Calculated properties

HSE run on Au3Se5 [P1] finished: calculated band gap = 0.29 eV
WC run on LiCaYF6 [P3] (remark: doubtful) finished: hole mass (harmonic mean over directions) = 1.798 m_e
r²SCAN run on Pd6GaAl5 [Immm] finished: electrons per atom (filled shells, Pd 4d) = 9.4, band centre from the Fermi level (filled shells, Pd 4d) = -4.08 eV, electrons per atom (filled shells, Ga 4s) = 1.0, band centre from the Fermi level (filled shells, Ga 4s) = -7.95 eV, electrons per atom (filled shells, Ga 4p) = 2.2, band centre from the Fermi level (filled shells, Ga 4p) = -4.30 eV
r2SCAN+rVV10 run on Sr4LaY3Te8 [R-3m] finished: reflectance (450 nm) = 19 %, reflectance (550 nm) = 12 %, reflectance (633 nm) = 10 %, reflectance (650 nm) = 10 %
r2SCAN+rVV10 run on La4Bi2O [I4/mmm] finished: interband ε2 (3 eV) = 9.0, interband ε2 (5 eV) = 9.1
r2SCAN+rVV10 run on C6H9BrN2O6P2 [P-1] finished: elastic constant (C11) = 40.1 GPa, elastic constant (C12) = 7.2 GPa, elastic constant (C13) = 7.6 GPa, elastic constant (C22) = 35.9 GPa, elastic constant (C23) = 21.5 GPa, elastic constant (C33) = 43.4 GPa
r2SCAN+rVV10 run on Pd4Se(100) on top of SnO2(100) finished: shortest distance across = 2.05 Å, interface dipole = -1.65 eV
r²SCAN run on glassy Fe49Co37P14 (remark: a learned potential made the glass) finished: density = 7.700 g/cm³, mean coordination = 12.375, mean bond length = 2.542 Å, formation energy = -0.066 eV/atom
optB88-vdW run on 1T-TaS2 [P-3m1], ε_[11-20] = +3.6%, uniaxial (remark: without LO-TO splitting) finished: highest zone-center phonon frequency = 362 cm⁻¹ [lab value: unstrained TaS2 (2H, P63/mmc): highest zone-centre phonon = 404 cm⁻¹ (single crystal, 300 K, Raman spectroscopy)]
PBEsol+DMFT at 600 K run on Li3MnNb4O12 [P1] finished: magnetic ions' share of the states at the poorer edge of the gap by DMFT, taken as 0 if there is no gap or a wide band sets it = 0.00 %
HSE06 with spin–orbit coupling run on SrPtGe [P2_13] finished: undoped conductivity over relaxation time (300 K) = 150 ×10¹⁸ per Ω m s, undoped conductivity over relaxation time (600 K) = 150 ×10¹⁸ per Ω m s, undoped conductivity over relaxation time (900 K) = 150 ×10¹⁸ per Ω m s
r2SCAN+rVV10 run on RbSiHSe3 [C2/m] finished: mean Bader charge (Rb) = 0.84 e, mean Bader charge (Si) = 2.25 e, mean Bader charge (H) = 0.12 e, mean Bader charge (Se) = -1.07 e
PBEsol+DMFT at 600 K with a fixed double counting, paramagnetic run on LiCr4AlC2 [Pmma], double counting: fixed, bands: pbesol, kelvin: 600 finished: paramagnet's gap by DMFT = 0.0 eV, mass enhancement by DMFT = 1.56, electronic heat capacity coefficient γ by DMFT, per formula unit = 33.9 mJ/(mol K²), paramagnet's largest lasting local moment along one axis by DMFT = 0.64 μB, largest instantaneous local moment along one axis by DMFT = 2.12 μB
r²SCAN run on Hf3Ga2Sb [Pbcm] finished: plasma frequency = 2.52 eV, rms Fermi velocity = 3.16 ×10⁵ m/s, resistivity times mean free path = 26.7 ×10⁻¹⁶ Ω m², lowest plasma frequency = 1.77 eV, highest plasma frequency = 3.40 eV, resistivity times mean free path along best axis = 16.0 ×10⁻¹⁶ Ω m²
r2SCAN with spin–orbit coupling run on LiYS2 [R-3m], electrons finished: highest power factor over relaxation time (300 K) = 12 ×10¹⁰ W/(m K² s), highest power factor over relaxation time (600 K) = 32 ×10¹⁰ W/(m K² s), highest power factor over relaxation time (900 K) = 57 ×10¹⁰ W/(m K² s)
HSE06 with spin–orbit coupling run on WO3 [P2_12_12_1], holes finished: highest power factor over relaxation time (300 K) = 16 ×10¹⁰ W/(m K² s), highest power factor over relaxation time (600 K) = 43 ×10¹⁰ W/(m K² s), highest power factor over relaxation time (900 K) = 62 ×10¹⁰ W/(m K² s)